First-principles data

B6MgTa2 (#166) | PBE | mass per unit volume 9.09 g/cm³ | cohesive energy Ec 6.76 eV per atom | DOS at EF 0.08 per eV per atom
tetragonal spinel LiZnNbO4 (P4322) | r²SCAN+rVV10 | ΔEf -2.50 eV per atom
ceria (CeO2) (#225), -1% strain applied along the [111] axis | HSE06 | calculated band-gap energy 3.60 eV; vs experiment: unstrained CeO2 (cubic, Fm-3m): band gap 3.2 eV
MnO7Pt3 (#148) | r²SCAN+U+rVV10 | maximum local magnetic moment 4.06 μB | saturation magnetization 0.00 T | energy change from FM to the most stable non-FM ordering -4 meV per magnetic atom
Pd2V (#71) | PET-OMAD-S (machine-learned potential) | arithmetic mean of the Voigt and Reuss shear moduli 88.68 GPa | aggregate Young's modulus Y (VRH) 233.5 GPa | VRH Poisson's ratio 0.317 | longitudinal wave velocity of the polycrystalline aggregate 5.596 km s⁻¹ | speed of sound (shear waves, polycrystal) 2.900 km s⁻¹ | elastic-constant Debye temperature TD 402.4 K
Li2AgBiO4 (P2/m) | r2SCAN | mass per unit volume 6.22 g/cm³ | cohesive energy Ec 3.69 eV per atom
FeHSiZr (#123) | r2SCAN | mass per unit volume 5.95 g/cm³ | cohesive energy Ec 4.92 eV per atom | DOS at EF 0.255 per eV per atom
Bi2SSe2 (R-3m), sheet, 3 layers | PBE+D3(BJ) | cleaving energy 0.40 J m⁻²
AlBP2 (#115) | PBE | mean atomic volume 16.0 Å3/atom
Be2Br3Cl2K (#5) | r2SCAN | clamped-ion dielectric permittivity ε(∞) 2.87
AgCdSr2 (#225) | anisotropic Eliashberg theory in PBEsol | superconducting critical temperature Tc (anisotropic Migdal–Eliashberg) 0.2 K
AuLiO2 (#15), Co_Au, x_Co = 12.5% | PBEsol | total spin magnetic moment of the cell 2 μB | highest spin magnetic moment among all atomic sites 1.503 μB
Al2CuRh (#123) | PBEsol | elastic-constant Debye temperature TD 456.7 K
Hg3Li (#194) | r2SCAN | mass per unit volume 11.76 g/cm³ | cohesive energy Ec 0.95 eV per atom | DOS at EF 0.27 per eV per atom
LiCH3S (#11) | r²SCAN+D4 | electron density-of-states effective mass 0.60 m_e | minimum interband spacing to the next-higher band over near-edge electron states 1.43 eV | lightest principal electron mass 0.55 m_e | m*e along the heaviest axis 0.69 m_e | splitting between the lowest and next conduction bands at the conduction band minimum 1.57 eV | DOS effective mass md* for holes 2.41 m_e
SmTeF (P4/nmm) | r²SCAN+rVV10 (remark: 4f moments left out) | magnetic moment per atom 0.00 Bohr magnetons per atom
CsPo2Tl (#140) | r²SCAN+rVV10 | mass per unit volume 7.55 g/cm³ | formation energy with respect to competing phases 48 meV atom⁻¹ | cohesive energy Ec 2.57 eV per atom
Na2Ti2TeO8 (C2/m) | r2SCAN | mean atomic volume 12.9 Å3/atom
Al3B3N8Sc2 (#6) | r2SCAN | hole conductivity effective mass (directional harmonic mean) 1.365 m_e
La2MnFeO6 (R-3) | r²SCAN+U | ΔEf -2.88 eV per atom
I3N3Ti2Zr (#11) | r²SCAN+rVV10 | ΔEf -1.47 eV per atom
CuAu-ordered InGaP2 (P-4m2), +3% biaxial strain in the (001) plane | PBEsol | bulk modulus B 66 GPa
NaCl-type MgSe, 4.5 GPa | PBEsol on HSE06 bands + SOC | one-third of the trace of the electron mobility tensor at 300 K 178.4 cm²/(V s) | isotropically averaged hole mobility (T = 300 K) 32.83 cm²/(V s)
NaO8S2V (#12) | r²SCAN+U | bulk modulus B 44 GPa
ordered Si0.5Ge0.5(100) surface (#51), 11.9-Å-thick slab passivated with hydrogen | PBE | distance between the slab's top and bottom atomic planes, not counting H 9.925 Å | shortest distance between non-H atoms 2.362 Å
LaScSe3 (#62) | HSE06 | calculated direct band gap 2.26 eV
Ti9Sn2B4S5 (P3m1) | PBE | magnetic moment per atom 0.00 Bohr magnetons per atom
BaBr2Cl (#12) | r²SCAN+rVV10 | mean atomic volume 32.8 Å3/atom
wurtzite HgS (P63mc) | PET-OMAD-S (machine-learned potential) | lowest optical phonon frequency at Γ (imaginary shown as negative) 19.39 cm⁻¹
CuSr (#194) | r2SCAN | calculated band-gap energy 0.00 eV
ilmenite-type O3SiZn (#148) | PET-OMAD-S (machine-learned potential) | mean atomic volume 9.0 Å3/atom; vs experiment: O3SiZn (C2/c): volume 11.05 Å³/atom (diffraction)
hcp Lu, +3% biaxial (0001) strain at constant perpendicular cell length | r2SCAN | lowest optical phonon frequency at Γ (imaginary shown as negative) 69.07 cm⁻¹ | phonon resistivity ρph perpendicular to c at T = 300 K 67.35 micro-ohm cm | phonon contribution to the c-axis resistivity at 300 K 30.89 micro-ohm cm | dimensionless electron–phonon coupling λel-ph 0.565 | electron mean free path at 300 K 2.555 nm; vs experiment: unstrained Lu (P63/mmc): resistivity 76.6 μΩ cm (in the basal plane, 295 K, handbook value), resistivity 34.7 μΩ cm (single crystal, along c, 298 K), electron–phonon coupling constant 0.31